Simulation summary

* intermetallic Li2CeAgBi2 [No. 164]: DFT-r2SCAN cohesive energy 3.09 eV/atom, density 7.83 g/cm³
* monoclinic Y4Al2O9, Zr_Y, Wyck. 4e, frac. coords [0.28, 0.09, 0.81]: DD-RSH-CAM transition level above valence band (+1/0) 6.54 eV, transition level below conduction band (+1/0) 1.21 eV, transition level above valence band (0/-1) 6.69 eV, transition level below conduction band (0/-1) 1.06 eV
* Ba3PoSe2 [No. 164]: r²SCAN+rVV10 field gradient Vzz (Po) 9.05 ×10²¹ V/m², field gradient's asymmetry (Po) 0.00, field gradient Vzz (Se) -1.04 ×10²¹ V/m², field gradient's asymmetry (Se) 0.00
* MgAs2O4 [P42/mbc], at 600 K: DFT-r2SCAN median free path (heat carriers) 17 nm, median speed (heat carriers) 3.0 km/s, median lifetime (heat carriers) 5.5 ps
* rhombohedral BaTiO3 [R3m]: DFT-PBEsol (remark: doubtful: two programs disagree under PBEsol) static dielectric constant 55 [lab value: static permittivity = 500 (trigonal perovskite, 173 to 203 K, approximate, below 100 MHz)]
* thallium barium tungsten fluoride Tl2BaWF8 [No. 2]: r²SCAN+U formation energy -2.8 eV per atom
* Sm2O3 (samaria) [No. 206], ISPIN = 1: DFT-HSE06 formation energy -3.6 eV per atom [lab value: Sm2O3 (Ia-3): formation enthalpy = -1827 kJ/mol (powder, 298.15 K, calorimetry)]
* Hg3ZrSe2Br6 [P21/c]: r²SCAN+rVV10 shear modulus 10.4 GPa, Young's modulus 27.3 GPa, Poisson ratio 0.31, density 6.20 g/cm³, hydrostatic bulk modulus 23.1 GPa, universal anisotropy index 1.1 [lab value: Hg3ZrSe2Br6 (phase not stated): density = 6.16 g/cm³ (calculated from lattice parameters, X-ray density)]
* Fm-3m RbCl(100) on P-3m1 AgScSe2(10-10): r²SCAN+rVV10 work of separation 0.268 J/m², shortest distance across 2.48 Å, interface dipole -1.34 eV
* intermetallic Sc5Pd2 [No. 72]: DFT-r2SCAN plasma frequency 1.83 eV, rms Fermi velocity 1.62 ×10⁵ m/s, resistivity times mean free path 26.5 ×10⁻¹⁶ Ω m², lowest plasma frequency 1.47 eV, highest plasma frequency 2.33 eV, resistivity times mean free path along best axis 17.7 ×10⁻¹⁶ Ω m²
* intermetallic Ca2Zn15Ga2 [No. 166], single zirconium impurity atom: DFT-r2SCAN (remark: it replaces Ca; with a chemical potential of -1.33 eV for the replaced atom) heat of solution from its element -1.01 eV
* ZnSb(100) (Pbca)/Sb2Se3(101) (Pnma) heterojunction: r²SCAN+rVV10 with HSE06 band edges valence offset (film less substrate) 1.00 eV
* GaN covered by Y0.6Al0.4O1.09N0.27: dielectric-dependent PBE0 (remark: a learned potential made the glass) calculated insulator gap 4.723 eV
* S12Si3Tb4 [No. 14]: DFT-HSE06 (remark: 4f levels left out) calculated least direct gap 3.38 eV
* gadolinium niobium oxide Gd3NbO7 [No. 2], (010) surface plane, terminated by half a plane of O, with 2 O, 2 Gd, 2 Gd, 2 O, 2 O and 2 O beneath, from the bulk band edges: DFT-r2SCAN surface electron affinity 2.6 eV
* Mo3S3Se2Te [P3m1]: GFN1-xTB (tight binding) (remark: doubtful: it relaxed to a cell whose proportions differ from the given one's by over 8%) calculated smallest direct gap 0.377 eV